Computed values

In the lab, SrCo2Ge2 (I4/mmm) shows a = 4.071, c = 10.683 Å (powder XRD).
Task: estimate the r²SCAN result for the strontium cobalt germanide SrCo2Ge2 (#139).
Answer: density ρ 6.671 g/cm^3, mean nearest-neighbor separation 2.497 Å, cell length a 3.987 Å, length of lattice vector c 10.98 Å and mean distance between the cobalt site and the 4 closest atoms 2.314 Å

Q: What does r2SCAN+rVV10 give for KSrBi intermetallic (#62)?
A: The density ρ is 4.53 g/cm^3, the E_hull (compound itself excluded from the hull) is -38 meV per atom and the energy of cohesion is 2.69 eV/atom.

Q: What does r²SCAN give for the zirconium ruthenium silicide ZrRuSi (#11)?
A: The density ρ is 7.580 g/cm^3, the mean nearest-neighbor separation is 2.544 Å, the cell length a is 6.563 Å, the lattice constant b is 3.916 Å, the length of lattice vector c is 11.27 Å and the interaxial angle β in the conventional cell is 90.07 degrees.

Task: estimate the PBEsol result for CaPdAs2O6 (R3).
Answer: density ρ 4.346 g/cm^3, mean nearest-neighbor separation 1.893 Å, cell length a 5.651 Å and length of lattice vector c 16.26 Å